- Rb2TiI4Br2 (C2/m): r²SCAN+rVV10 mean Bader charge on rubidium atoms 0.85 e, mean Bader charge on titanium atoms 1.81 e, mean Bader charge on iodine atoms -0.57 e, mean Bader charge on bromine atoms -0.61 e
- TiFeIr6 (P-6m2): TPSS (remark: not the ground state) density of states within about 0.2 eV of the Fermi energy 0.759 states/eV per atom, DOS spin polarization near E_F 34.59 %, maximum spin magnetic moment on a single atom 2.491 μB
- Ag₂AlAsSe₄ (No. 82): r²SCAN and r²SCAN+rVV10 n_o 3.006, index of refraction for c-polarized light 2.974
- La₂Ni₆GaSi (lanthanum nickel gallium silicide) (No. 12): r²SCAN density of states at the Fermi level 0.66 per eV per atom
- KCa(CO3)2 (C2/c): HSE calculated band gap in one spin channel 7.67 eV
- P-3m1 Sb2Te(0001) on Fm-3m Li2O(111): r²SCAN+rVV10 minimum atom–atom distance between film and substrate 2.89 Å, dipole potential step across the interface 0.547 eV
- MgVO2 (Fd-3m): r²SCAN+U conduction-band density-of-states effective mass 0.39 m₀, effective density of states at the conduction band edge at room temperature 6.1e+18 cm^-3, spacing of the two lowest conduction bands in the spin channel of the CBM 0.66 eV, valence-band hole effective mass 7.3 m₀, density of states effective mass of holes 9.6 m₀, effective valence band density of states (300 K) 7.4e+20 cm^-3
- Sr₆TeSe₅ (No. 12), at 600 K: r²SCAN+rVV10 50% thermal conductivity accumulation frequency 54 1/cm, 90% thermal conductivity accumulation frequency 106 1/cm
- Sc-Ni-Zn compound Sc₂NiZn (No. 38), on the lattice of Y2NiZn: r²SCAN minimum optical phonon frequency ω_min at the Γ point (imaginary modes negative) 65.59 1/cm
- La₂S₃ (lanthanum sulfide) (No. 122): r²SCAN+rVV10 formation energy from the elements -2.5 eV atom⁻¹ [experiment: La2.667S4 (alloy, I-43d): formation enthalpy -1573 kJ/mol (experimental value quoted from earlier thermochemical work)]
- Li₂FeF₅ (lithium iron fluoride) (No. 15): r²SCAN+U hole effective mass along the b axis 13 m₀, m_h* along [101] 28 m₀
- In0.125Al0.875As/AlP on GaAs(001): HSE06 with spin–orbit coupling CBM of AlP relative to In₀.₁₂₅Al₀.₈₇₅As -0.467 eV, VBM of In₀.₁₂₅Al₀.₈₇₅As relative to AlP 0.484 eV, calculated band gap E_g of In₀.₁₂₅Al₀.₈₇₅As 1.869 eV, calculated band gap E_g of AlP 1.886 eV
- C6H10BF4N3O2 (P21): r²SCAN+rVV10 electron effective mass along a 9.4 m₀, effective electron mass in the b direction 31 m₀
- Cs₄Na₂BiSb (cesium sodium bismuth antimonide) (No. 187): r²SCAN+rVV10 electron eff. mass (ab plane) 0.16 m₀, electron m* (∥ c) 0.24 m₀
- amorphous Zr54Cu28Al18: r²SCAN (remark: a learned potential made the glass) phonon heat capacity C_v(500 K) in the harmonic approximation 0.339 J/(g K), phonon heat capacity C_v(600 K) in the harmonic approximation 0.342 J/(g K)
- Ca₆GaN₅ (calcium gallium nitride) (No. 193), N antisite on the Ga site, in the growth that favours it most: r²SCAN with HSE06 band edges (remark: further charges may be stable) defect formation energy ΔH_D,q (q = +1, E_F = E_V) 1.78 eV, defect formation energy ΔH_D,q (q = 0, E_F = E_V) 3.39 eV
- Mg-Pd-Ag compound Mg₄Pd₅Ag (No. 123): r²SCAN main component V_zz of the EFG tensor at Ag 0.89 ×10²¹ V/m², η_Q(Ag) 0.00
- orthorhombic SiS₂: r²SCAN+rVV10 shortest Si–S bond length 2.13 Å
- Y-Mg-Ag compound Y₃MgAg₂ (No. 123): r²SCAN small-sphere absorption in water over the 400–700 nm range 28 μm²/μm³, small-sphere absorption in water over the 700–1350 nm range 8.1 μm²/μm³
- Cu2ZnCdV2O8 (C2/m), +1.5% biaxial strain in the (001) plane: PET-OMat-S (machine-learned potential) strain-induced change in total energy 2.727 meV atom⁻¹, average in-plane stress (tensile positive) 2.325 GPa
- CaMgIr4 (F-43m): r²SCAN density of states at the Fermi level 0.55 per eV per atom
- C₇H₅NdO₇S (No. 2): r²SCAN+rVV10 (remark: without LO-TO splitting) ω_max(Γ) 3552 1/cm
- YWN3 (P21/m), N on W's site, in equilibrium with the phases into which the crystal would decompose: r²SCAN with HSE06 band edges formation energy for E_F in the middle of the band gap 8.28 eV
- NaCe₅S₈ (sodium cerium sulfide) (No. 82): r²SCAN m_e* 19.00 m₀
- Sr2GeO4 (P21/c): r²SCAN mean Bader charge on strontium atoms 1.63 e, mean Bader charge on germanium atoms 2.36 e, mean Bader charge on oxygen atoms -1.41 e
- C₁₂H₁₆ClN₅O₂S (No. 2): HSE calculated E_gap 3.6 eV
- CuGa₂O(SeO₃)₃(001) surface (No. 53), O termination above Se: r²SCAN magnetization integrated within the sphere around each topmost Cu atom 0.68 μB
- C₃₀H₂₆MnN₄O₄S₂ (No. 2): r²SCAN+rVV10 m_e* 13.00 m₀
- C₆H₄Cl₃CsN₂O₃(001) surface (No. 11), Cl (out of HCl) termination above Cl, C, C, H (out of HCl) and N: r²SCAN+rVV10 surface relaxation Δz of the outer Cl atoms (relative to the slab center, outward positive) -0.01 Å
- normal spinel ZnFe₂O₄: RPBE (remark: in its own antiferromagnetic order) total magnetic moment per atom 0.0 μ_B/atom
- K2CaCdBi2 (Ibam): r²SCAN with spin–orbit coupling valence-band spin splitting 0.00 meV, spin-splitting parameter α of the valence band 0.00 eV Å, conduction band spin-splitting energy 0.00 meV, conduction band spin splitting parameter α_c 0.00 eV Å
- Ga₃P₄ (gallium phosphide) (No. 2): r²SCAN+rVV10 cell volume per atom 20 Å³ per atom